Ti2VSi2Ge [Cmmm]
functional: PBEsol+DMFT
coefficient of the T-linear term in the electronic heat capacity: 9.984 mJ/(mol K²)

SrCoSi [P4/nmm]
functional: PBEsol+DMFT
coefficient of the T-linear term in the electronic heat capacity: 4.248 mJ/(mol K²)

S$_3$SeVW [P3m1, trigonal], at 2 GPa
functional: PBEsol+DMFT
coefficient of the T-linear term in the electronic heat capacity: 12.114 mJ/(mol K²)

TaCrW2C3 [R3m], at 6 GPa
functional: PBEsol+DMFT
coefficient of the T-linear term in the electronic heat capacity: 10.962 mJ/(mol K²)

AuBa$_2$CoN [P4/mmm, tetragonal], (001) in-plane biaxial strain of +1%
functional: PBEsol+DMFT
coefficient of the T-linear term in the electronic heat capacity: 36.470 mJ/(mol K²)

Hf2Ti2VSe10 [C2/m], sheet, 1 layer
functional: PBEsol+DMFT
coefficient of the T-linear term in the electronic heat capacity: 54.21 mJ/(mol K²)

Al$_5$Co$_4$Pt [P4/m, tetragonal]
functional: PBEsol+DMFT
coefficient of the T-linear term in the electronic heat capacity: 34.92 mJ/(mol K²)

AuNiSb(110) slab [F$\bar{4}$3m, cubic], 6.4 Å thick
functional: PBEsol+DMFT
coefficient of the T-linear term in the electronic heat capacity: 5.043 mJ/(mol K²)

LaNiO3 [Imma], -3% biaxial strain in the (001) plane
functional: PBEsol+DMFT
coefficient of the T-linear term in the electronic heat capacity: 8.250 mJ/(mol K²)
experiment: LaNiO3 (R-3c): Sommerfeld coefficient 11.7 mJ/(mol K²) (on a single crystal)

Cs$_2$NiRhS$_4$ [P2/c, monoclinic], uniaxial [010] strain of -2%
functional: PBEsol+DMFT
coefficient of the T-linear term in the electronic heat capacity: 30.688 mJ/(mol K²)

Ga$_2$NiRh$_3$ [P$\bar{3}$m1, trigonal], uniaxial [1$\bar{1}$00] strain of -2%
functional: PBEsol+DMFT
coefficient of the T-linear term in the electronic heat capacity: 27.180 mJ/(mol K²)

NbPt$_2$S$_3$Se$_3$ [Cm, monoclinic]
functional: PBEsol+DMFT
coefficient of the T-linear term in the electronic heat capacity: 3.888 mJ/(mol K²)

Ge$_3$NiS$_2$Te$_2$ [R$\bar{3}$m, rhombohedral], in the unit cell of SnGe$_3$S$_2$Te$_2$
functional: PBEsol+DMFT
coefficient of the T-linear term in the electronic heat capacity: 18.640 mJ/(mol K²)

CaGe$_2$Ru$_2$ [I4/mmm, tetragonal]
functional: PBEsol+DMFT
coefficient of the T-linear term in the electronic heat capacity: 4.710 mJ/(mol K²)

PdV$_5$ [Cmmm, orthorhombic], at 4.5 GPa
functional: PBEsol+DMFT
coefficient of the T-linear term in the electronic heat capacity: 14.832 mJ/(mol K²)

Hf2PdO [Cmcm], on the lattice of Hf2PdN
functional: PBEsol+DMFT
coefficient of the T-linear term in the electronic heat capacity: 2.788 mJ/(mol K²)